| Formula | Symmetry | Case | Functional | Remark | Result | experimental value |
|---|---|---|---|---|---|---|
| BaSrAuO3 | C2/m | - | HSE06 hybrid DFT | - | sizes of the largest moments within atomic spheres (Au) 0.21 μB | - |
| Ba3MnGe2O8 | P-3m1 | - | HSE06 hybrid DFT | - | calculated band gap 4.4 eV | - |
| TeSe2 | C2 | -1.6% uniaxial deformation along [010] | r²SCAN+D3(BJ) | - | volume 29 Å³/atom | - |
| Sc2GeTe4 | C2/m | point defect V_{Te}, Wyckoff 4i, at 0.12 0 0.46 in direct coordinates | DD-RSH-CAM | further charges may be stable | transition level above valence band (+2/+1) 0.76 eV; transition level below conduction band (+2/+1) 0.00 eV; transition level above valence band (+1/0) 0.76 eV; transition level below conduction band (+1/0) 0.00 eV | - |
| NbNi4In | Cmcm | - | r2SCAN meta-GGA | - | electrons per atom (filled shells, Nb 4d) 4.3; band centre from the Fermi level (filled shells, Nb 4d) -3.48 eV; electrons per atom (filled shells, Ni 3d) 8.8; band centre from the Fermi level (filled shells, Ni 3d) -2.32 eV; electrons per atom (filled shells, In 5s) 1.2; band centre from the Fermi level (filled shells, In 5s) -5.95 eV | - |
| YbPt2Si2 | I4/mmm | - | r2SCAN meta-GGA | - | nearest neighbours (Si–Si) 2.35 Å; nearest neighbours (Pt–Si) 2.45 Å; nearest neighbours (Yb–Si) 3.18 Å | - |
| La2Ba2S3OCl2 | Pm | - | DFT (PBEsol) | - | mean electron effective mass 0.62 m_e | - |
| Sr3ZnON2 | P4/mmm | - | r2SCAN meta-GGA | - | strongest infrared line 280 cm-1; strongest infrared line's intensity 1441 km/mol; total infrared intensity 5120 km/mol; highest polar longitudinal frequency 744 cm-1 | - |
| RuAu7 | I4/mmm | - | HSE12s | - | volume 17 Å³/atom | - |
| La2TiNbGe2 | P-4m2 | +2% equibiaxial strain in (001), other strain components zero | r²SCAN+D3(BJ)+SOC | - | density of states within about 0.2 eV of the Fermi level 0.913 states/eV per atom; energy relative to the unstrained cell 10.07 meV/atom; mean in-plane stress, positive in tension 3.357 GPa | - |
| tungsten(IV) telluride | P-6m2 | - | r²SCAN+rVV10 | - | bulk over shear modulus 1.77; longitudinal sound speed 2.69 km/s; transverse sound speed 1.53 km/s; mean sound speed 1.70 km/s; Debye temperature 170 K; minimum lattice thermal conductivity 0.36 W/(m K) | WTe2 (Pmn21): Debye temperature = 134 K (from the heat capacity) |
| PdGeSe4 | P2/m | (100) biaxial strain, ε = +3% | r²SCAN+D3(BJ) | - | lattice constant a 6.056 Å; lattice constant b 3.735 Å; lattice constant c 6.446 Å; density 5.982 g/cm³; mean distance to the nearest neighbour 2.535 Å; shortest distance from Ge to its first shell of neighbours 2.548 Å | - |
| NaSc2O2(PO4) | P2_1/c | spin polarisation off | r²SCAN+rVV10 | - | volume 12 Å³/atom | - |
| Mo2Te3Se | P3m1 | holes | HSE06+SOC | - | Seebeck coefficient at 300 K (doping 1e+18 per cm³) 579 μV/K; Seebeck coefficient at 300 K (doping 1e+19 per cm³) 381 μV/K; Seebeck coefficient at 300 K (doping 1e+20 per cm³) 187 μV/K; Seebeck coefficient at 300 K (doping 1e+21 per cm³) 34 μV/K | - |
| CdSiAsP | Cc | - | r2SCAN meta-GGA | - | mean Bader charge (Cd) 0.62 e; mean Bader charge (Si) 1.75 e; mean Bader charge (As) -1.01 e; mean Bader charge (P) -1.37 e | - |
| Cs5Ga3Se7 | C2/m | - | r²SCAN+rVV10 | - | density 4.47 g/cm³; energy above competing phases 7 meV/atom; cohesive energy 3.36 eV/atom | - |